Simulation summary

compound; symmetry; case; lab value; theory; remark; result
MgCl2; P63mc; -; MgCl2 (R-3m): band gap 9.2 eV; r2SCANh; -; calculated direct band gap 7.170 eV
HgCr2O4; I41/amd, tetragonal; -3% biaxial strain in the (100) plane; HgCr2O4 (Fd-3m): ordered moment 1.74 μB (for Cr, assuming a single magnetic phase, at a low temperature, by neutron diffraction, on a polycrystal); hybrid DFT (HSE06); -; "calculated direct band gap 3.106 eV; maximum atom-resolved spin moment 2.455 μB; strain-induced change in total energy 17.85 meV/atom; direction-averaged in-plane stress σip (positive for tension) -8.226 GPa"
InSbF6; C2/m, monoclinic; +0.75% shear strain between [100] and [010]; -; DD-RSH-CAM+SOC; doubtful: the cell may not be fully relaxed; calculated direct band gap 7.093 eV
InBr3; C2/m, monoclinic; -; -; GW (G0W0 from PBEsol); -; calculated direct band gap 4.398 eV
Li2PbS3; Imm2, orthorhombic; -; -; DFT (r2SCAN); -; calculated direct band gap 1.323 eV
Y6ScInN8; P2/m, monoclinic; -0.8% uniaxial strain along [100]; -; DFT (r2SCAN); -; calculated direct band gap 0.905 eV
RuBi4Br2; I4/m, tetragonal; +1% biaxial strain in the (110) plane; -; HSE06+D3(BJ); doubtful: the cells may differ in a second way, such as a distortion that only some of them made, so their differences needn't come from the stated change; calculated direct band gap 1.177 eV
C14H18Br2At2N2; P-1, triclinic; +1.5% uniaxial strain along [100]; -; DFT (PBEsol); -; calculated direct band gap 2.424 eV
C2H6Mg; P21/c, monoclinic; -; -; optB88-vdW; -; calculated direct band gap 3.694 eV
AgCl; P42/mnm, tetragonal; (110) face, 7.5 Å film; bulk AgCl (Fm-3m): smallest direct gap 5.15 eV; hybrid DFT (HSE06); doubtful: the cells may differ in a second way, such as a distortion that only some of them made, so their differences needn't come from the stated change; calculated direct band gap 3.343 eV
CsCaCO3F; P-6m2, hexagonal; -; -; r2SCAN+D4; -; calculated direct band gap 5.048 eV
BaSrNH; Cm; +1% biaxial strain in the (010) plane; -; HSE06@PBE; -; calculated direct band gap 2.906 eV